crystal & symmetry & case & measured & theory & remark & theoretical smallest direct gap [eV] \\
\hline
Cd5Hg2Te7 & R3m & +3% isotropic strain within the (0001) plane & - & HLE16 & - & 0.589 \\
Ba2AuO2F & R-3m & - & - & HSE06 hybrid DFT & - & 3.533 \\
Ga3Al5PAs7 & R3m & - & - & r2SCAN meta-GGA & - & 1.590 \\
α-nitrogen & Pa-3 & under 8 GPa pressure & N2 (Pa-3): optical gap 8.5 eV (film, 6 K, VUV absorption) & rev-vdW-DF2 & - & 6.185 \\
Al5P2AsSb2 & I-4m2 & - & - & HSE06 hybrid DFT & - & 1.409 \\
GaAl2P2Sb & I-4m2 & under 3 GPa pressure & - & DD-RSH-CAM & - & 1.709 \\
Ti2FePdSb2 & I-42d & at 5 GPa & - & GGA-PBEsol & - & 0.860 \\
Sr2AuAsO6 & C2/m & - & - & DSH & - & 4.329 \\
CGe2Si5 & I-42m & - & - & HISS & - & 1.182 \\
Zn3HgS2Se2 & R3m & - & - & HSE06 hybrid DFT & - & 1.730 \\
CdGeN2 (cadmium germanium nitride) & I-42d & +0.8% isotropic strain within the (001) plane & - & DD-r2SCANH & - & 2.094 \\
Sb2InSe4Cl & C2/m & - & - & r2SCAN0 & - & 2.621 \\
Cs4SeTe & P4/mmm & - & - & HSE06 hybrid DFT & - & 2.569 \\
K2SrMgP2 & P-4m2 & keeping the K2CaMgP2 lattice & - & HSEsol & - & 2.281 \\
ZrTi2Se6 & P-3m1 & -1.2% axial strain in the [1-100] direction & - & HSE12s & doubtful & 0.742 \\
Mg3Zn2S5 & C2/m & - & - & HSE06 hybrid DFT & - & 2.421 \\